Values from experiment

Measurements on C5H6ON4S (C2/c, Z = 8, diffraction) yield a unit-cell volume of 1434 Å³. By experiment, one obtains for Cu2MnSn (cubic fcc, Fm-3m, 16 atoms per cell) a unit-cell volume of 234.5 Å³. Measurements on CaTiO3 (Pnma, Z = 4, diffraction) yield a unit-cell volume of 223.6 Å³. By experiment, one obtains for K2Zn(CN)4 (spinel, Fd-3m, Z = 8) a unit-cell volume of 1953 Å³. Measurements on MoSCl3 (Pnma, Z = 16, 293 K, diffraction) yield a unit-cell volume of 2023 Å³. By experiment, one obtains for H4C3N3 (C2/c, Z = 8, 173 K, diffraction) a unit-cell volume of 726.2 Å³. By experiment, one obtains for RbH (rock salt, Fm-3m, 8 atoms per cell) a unit-cell volume of 221.4 Å³. Measurements on MoPH3O7 (P21/m, 24 atoms per cell, diffraction) yield a unit-cell volume of 279.7 Å³.